{"compound": "Zn2STe", "space_group": "P-4m2", "system": "+3.6% biaxial strain in the (001) plane", "method": "LDA", "conduction-band effective mass [m_e]": 0.11}
{"compound": "monoclinic Cu2GeS3", "space_group": "Cc", "method": "r²SCAN+rVV10", "conduction-band effective mass [m_e]": 0.16}
{"compound": "Li2O (lithium oxide)", "space_group": "Fm-3m, no. 225", "system": "under an applied pressure of 2.5 GPa", "method": "GLLB-SC", "conduction-band effective mass [m_e]": 0.58}
{"compound": "HfSiC2", "space_group": "R3m", "system": "-1.2% biaxial strain in the (0001) plane", "method": "r²SCAN", "remark": "doubtful", "conduction-band effective mass [m_e]": 0.63}
{"compound": "TlPb2Nb3O10 (thallium lead niobium oxide)", "space_group": "C2/m, no. 12", "method": "r²SCAN", "conduction-band effective mass [m_e]": 1.65}
{"compound": "YScGa2N4 (yttrium scandium gallium nitride)", "space_group": "P4mm, no. 99", "method": "SCAN", "remark": "doubtful", "conduction-band effective mass [m_e]": 0.33}
{"compound": "SrAgSH", "space_group": "P4/nmm", "method": "LAK", "conduction-band effective mass [m_e]": 0.34}
{"compound": "B3 ZnO", "system": "under an applied pressure of 15 GPa", "measured": "ZnO (wurtzite, P63mc) at ambient pressure: electron mass = 0.28 m_e (isotropic)", "method": "GLLB-SC", "conduction-band effective mass [m_e]": 0.24}
{"compound": "SbFeO2F2", "space_group": "C2/c", "system": "+1% biaxial strain in the (100) plane", "method": "PBEsol", "remark": "doubtful", "conduction-band effective mass [m_e]": 6.27}
{"compound": "vacancy-ordered double perovskite Cs2SnCl6", "system": "under biaxial strain of +1% in the (001) plane, other dimensions fixed", "method": "PBEsol", "conduction-band effective mass [m_e]": 0.57}
{"compound": "AlH3", "space_group": "R-3c", "system": "at 10 GPa", "method": "LDA (VWN)", "conduction-band effective mass [m_e]": 0.33}
{"compound": "ScGaAlBP4", "space_group": "Pm, no. 6", "system": "SL with (m, n) = (1, 1)", "method": "r²SCAN", "conduction-band effective mass [m_e]": 0.44}
{"compound": "Ca2PBr", "space_group": "R-3m, no. 166", "method": "PBEsol", "conduction-band effective mass [m_e]": 0.44}
{"compound": "wurtzite ZnS", "system": "under an applied pressure of 7.5 GPa", "measured": "ZnS (P63mc) at ambient pressure: electron mass = 0.28 m_e (experimental value quoted from Madelung's 1992 compilation)", "method": "PBEsol", "conduction-band effective mass [m_e]": 0.19}
{"compound": "half-Heusler TiNiGe", "space_group": "F-43m", "system": "at 3 GPa", "method": "PBEsol", "conduction-band effective mass [m_e]": 0.87}
{"compound": "PbTiO3 (lead titanium oxide)", "space_group": "P4mm, no. 99", "system": "under an applied pressure of 4 GPa", "method": "LDA", "remark": "doubtful", "conduction-band effective mass [m_e]": 0.69}
{"compound": "cubic CdS", "space_group": "F-43m, no. 216", "measured": "CdS (P63mc): electron mass = 0.2 m_e (300 K)", "method": "LDA", "conduction-band effective mass [m_e]": 0.12}
{"compound": "I-Cu2WSe4", "method": "r²SCAN", "conduction-band effective mass [m_e]": 2.11}
{"compound": "LiZnP (lithium zinc phosphide)", "space_group": "F-43m, no. 216", "system": "under an applied pressure of 8 GPa", "method": "PBEsol", "conduction-band effective mass [m_e]": 0.31}
{"compound": "H2NiO2", "space_group": "P-3m1, no. 164", "system": "ultrathin sheet, 3-layer-thick film", "method": "LDA", "conduction-band effective mass [m_e]": 1.57}
{"compound": "rock-salt CsF", "space_group": "Fm-3m", "method": "PBE+D3", "conduction-band effective mass [m_e]": 0.42}
{"compound": "tetradymite-type Sb2SeTe2", "system": "ultrathin sheet, 1L", "method": "RPBE+D3(BJ)", "conduction-band effective mass [m_e]": 0.11}
{"compound": "La2SiO4Te", "space_group": "Pbcm, no. 57", "method": "r²SCAN", "conduction-band effective mass [m_e]": 5.01}
{"compound": "MoCrO6 (molybdenum chromium oxide)", "space_group": "Amm2, no. 38", "system": "under biaxial strain of +3.6% in the (001) plane, other dimensions fixed", "method": "r²SCAN", "conduction-band effective mass [m_e]": 1.22}